DFT results

Calculations on Mo2Al3Li5O10 (C2/m) with r2SCAN+U yield a theoretical density of 4.32 g/cm^3 and an energy above the lowest-energy combination of other phases of 43 meV per atom.
With PBE, we obtain for Al4PAs3 (Pmm2) a formation energy per atom of -0.52 eV/atom.
With MACE-MPA-0 (machine-learned potential), we obtain for AlCu2Pt (Fm-3m) a lowest ω_opt(Γ) (< 0 if imaginary) of 150.6 1/cm.
With PBE, we obtain for rock-salt AgBr (Fm-3m) a volume of 25.0 Å³ per atom. Measurements on it find a volume of 24.07 Å³/atom (diffraction).
With r²SCAN, we obtain for BaAs2O6 (P-31m) a theoretical density of 5.22 g/cm^3, an energy above the lowest-energy combination of other phases of -48 meV per atom and a cohesive energy of 4.67 eV/atom.
With r2SCAN+rVV10, we obtain for RuFeF6 (P321) a theoretical density of 4.75 g/cm^3, an energy above the lowest-energy combination of other phases of 51 meV per atom and a cohesive energy of 4.32 eV/atom.
Calculations on lithium metathioborate (I-42d) with r²SCAN yield a volume of 14.8 Å³ per atom.
Calculations on NbHfC2 (P4/nmm) (superlattice, 2/2 stacking) with PBEsol yield a volume of 11.6 Å³ per atom.
With r2SCAN+rVV10, we obtain for BiPtThH (F-43m) a formation energy per atom of -0.67 eV/atom.
With GW (G0W0@PBE), we obtain for elemental silicon (at 8 GPa) a computed minimum direct band gap of 3.225 eV. Experiment gives Si (Fd-3m) at ambient pressure a smallest direct gap of 3.4 eV (300 K).
With PBEsol, we obtain for Ca3H2I4 (I4/mmm) a volume of 37.7 Å³ per atom.
Calculations on geversite (platinum diantimonide) with PBE yield a B0 of 105 GPa.
With PBEsol, we obtain for TlSbO3 (R-3) a B0 of 33 GPa.
Calculations on TiAg2Cs2S4 (P4_2/mcm) with r2SCAN+rVV10 yield a theoretical density of 4.46 g/cm^3, an energy above the lowest-energy combination of other phases of -53 meV per atom and a cohesive energy of 3.99 eV/atom.
Calculations on Mn3NiO5 (Cmcm) with r2SCAN+U yield a theoretical density of 5.54 g/cm^3 and an energy above the lowest-energy combination of other phases of 104 meV per atom.
With r²SCAN, we obtain for WReNi2Ir2 (P21/m) a formation energy per atom of -0.18 eV/atom.
Calculations on a sheet of SnPtS2Se2 (+2.4% biaxial strain in its plane) with GLLB-SC yield a computed minimum direct band gap of 2.077 eV.
Calculations on PdIrLi2 (P-6m2) with r²SCAN yield a volume of 13.4 Å³ per atom.
With r2SCAN+rVV10, we obtain for Nd2SiSe (I41/amd) a volume of 27.2 Å³ per atom.
Calculations on Pt2Rh3Ge3 (Pbam) with r²SCAN yield a theoretical density of 12.77 g/cm^3, a cohesive energy of 5.33 eV/atom and an electronic density of states at the Fermi level N(EF) of 0.38 per eV per atom.
Calculations on FeCsO2 (I-42d) (start: r²SCAN) with spin-polarised G0W0@r2SCAN (with PBEsol+U's spin-orbit coupling added) yield a G0W0 quasiparticle band gap including spin-orbit coupling (r2SCAN starting point) of 4.20 eV, an energy separation between spin-up and spin-down conduction band minima from single-shot GW on r2SCAN with SOC of 0.00 eV and an energy of the lowest unoccupied d level above the conduction band minimum (G0W0 on r2SCAN, with SOC) of 0.00 eV.
Calculations on Rh5Pd3P4 (P-43m) with r²SCAN yield a volume of 14.3 Å³ per atom.
Calculations on KMgSb (P4/nmm) with r2SCAN+rVV10 yield a theoretical density of 3.27 g/cm^3, an energy above the lowest-energy combination of other phases of -128 meV per atom and a cohesive energy of 2.59 eV/atom.
Calculations on TlSe-type thallium indium selenide with GW (G0W0@PBE) yield a computed band gap of 1.35 eV. When it is measured, the band gap is 1.12 eV (thermal gap from electrical transport).